Computed values

crystal & space group & system & experimental value & theory & remark & result \\
\hline
GdBr2Cl & C2/m & - & - & r2SCAN+rVV10 & - & effective density of valence states at 300 K 1.3e+20 per cm³; distance to the next valence band of its spin 0.13 eV \\
K2HgSnSe4 & I-42m & at 4 GPa & K2HgSnSe4 (I-42m) at ambient pressure: volume = 28.27 Å³/atom (diffraction) & DFT-PBEsol & - & volume 24.5 Å³/atom \\
BaYNi$_{10}$ & Pmmm & - & - & DFT-r2SCAN & - & electrons per atom (filled shells, Ba 5p) 5.9; band centre from the Fermi level (filled shells, Ba 5p) -12.78 eV; electrons per atom (filled shells, Y 4d) 2.3; band centre from the Fermi level (filled shells, Y 4d) -2.84 eV; electrons per atom (filled shells, Ni 3d) 8.9; band centre from the Fermi level (filled shells, Ni 3d) -1.85 eV \\
Ba$_3$In$_2$O$_6$ & I4/mmm & - & - & DFT-r2SCAN & - & density 6.41 g/cm³; energy above competing phases -16 meV/atom; cohesive energy 4.95 eV/atom \\
chalcopyrite CuGaS$_2$ & - & - & - & OFR2 & - & formation energy -0.63 eV/atom \\
CuCr$_3$O$_8$ & C2/m & 300 K & - & r2SCAN+U & - & lattice thermal conductivity within one 100 nm grain (a) 3.0 W/(m K); lattice thermal conductivity within one 100 nm grain (b) 4.1 W/(m K); lattice thermal conductivity within one 100 nm grain (c) 1.9 W/(m K) \\
AgI$_3$O$_8$ & Pnc2 & O vacancy defect, 4c site (0.08, 0.25, 0.41) & - & r2SCAN with HSE06 band edges & further charges may be stable & transition level above valence band (+2/0) 1.21 eV; transition level below conduction band (+2/0) 2.52 eV \\
enargite-type Cu$_3$PS$_4$ & - & substitutional N impurity at the S site, crystallographic site 2a located at 0, 0.14, 0.62 & - & r2SCAN with HSE06 band edges & - & unpaired electrons (charge 0) 1; unpaired electrons (charge -1) 0.00 \\
BaCaPtAl & R3m & - & - & r2SCAN+rVV10 & - & interband ε2 (3 eV) 2.8; interband ε2 (5 eV) 3.6 \\
Ba$_3$Lu$_4$O$_9$ & R32 & +3.6% [11$\bar{2}$0]/[1$\bar{1}$00] shear strain & - & DFT-r2SCAN & without LO-TO splitting & highest zone-center phonon 691 cm-1 \\
Nd$_5$Cu$_5$O$_{13}$ & P2/m & - & - & DFT-r2SCAN & - & volume 11.7 Å³/atom \\
NbPt & Pmma & - & - & DFT-r2SCAN & - & formation energy -0.69 eV/atom \\
LaYPd4Ga2 & P-6m2 & - & - & DFT-r2SCAN & - & interband ε2 (0.5 eV) 88; interband ε2 (0.75 eV) 37; interband ε2 (1 eV) 25; interband ε2 (1.25 eV) 14; interband ε2 (1.5 eV) 11; interband ε2 (2 eV) 6.7 \\
Ru$_2$MnSi & P4/mmm & - & - & DFT-r2SCAN & - & reflectance (450 nm) 48 %; reflectance (550 nm) 51 %; reflectance (633 nm) 52 %; reflectance (650 nm) 53 % \\
InGa$_3$Al$_2$P$_6$ & P3m1 & - & - & DFT-PBEsol & - & bulk modulus 81 GPa \\
TaVIr$_2$O$_8$ & Immm & biaxially strained by +1% in the (001) plane & - & AM05 & - & magnetic moment 0.08 μB/atom \\
Cr$_2$ZrSbO$_8$ & Cmmm & - & - & r2SCAN+U & - & electrons per atom (filled shells, Cr 3d) 4.0; band centre from the Fermi level (filled shells, Cr 3d) -2.68 eV; electrons per atom (filled shells, Zr 4d) 1.7; band centre from the Fermi level (filled shells, Zr 4d) -4.27 eV; electrons per atom (filled shells, Sb 5s) 0.7; band centre from the Fermi level (filled shells, Sb 5s) -9.00 eV \\
TiIrPtZn & I$\bar{4}$m2 & - & - & DFT-r2SCAN & - & quadrupole coupling size (Zn) 1.98 MHz; highest NQR line (Zn) 0.594 MHz \\
cubic ZrP$_2$O$_7$ & Pa$\bar{3}$ & - & volume = 14.02 Å³/atom (diffraction) & DFT-r2SCAN & - & volume 15.2 Å³/atom \\
BaGeSiS4 & P21/m & Ge vacancy & - & DFT-HSE06 & - & transition level above valence band (+2/0) 0.78 eV; transition level below conduction band (+2/0) 2.62 eV; transition level above valence band (0/-2) 1.36 eV; transition level below conduction band (0/-2) 2.04 eV \\
tetragonal SnO$_2$(101)/CdSb-type ZnAs(001) junction & - & - & - & r2SCAN+rVV10 & - & work of separation 1.03 J/m²; shortest distance across 1.83 Å; interface dipole 1.14 eV \\
Ca$_3$InP$_3$ & Pnma & - & - & DFT-r2SCAN & - & rms displacement at 298 K (P, a) 0.093 Å; rms displacement at 298 K (P, b) 0.088 Å; rms displacement at 298 K (P, c) 0.103 Å \\
CsTl$_2$Sn$_2$Cl$_7$ & Imm2 & - & - & r2SCAN+rVV10 & - & electrons per atom (filled shells, Cs 5p) 6.0; band centre from the valence band top (filled shells, Cs 5p) -7.76 eV; electrons per atom (filled shells, Tl 6s) 1.9; band centre from the valence band top (filled shells, Tl 6s) -4.13 eV; electrons per atom (filled shells, Tl 6p) 0.8; electrons per atom (filled shells, Sn 5s) 1.8 \\
Pb$_4$BiO$_4$(PO$_4$) & P$\bar{1}$ & - & - & r2SCAN+rVV10 & - & elastic constant (C24) 0.9 GPa; elastic constant (C25) 2.1 GPa; elastic constant (C26) 0.1 GPa; elastic constant (C34) 1.1 GPa; elastic constant (C35) 2.9 GPa; elastic constant (C36) -1.0 GPa \\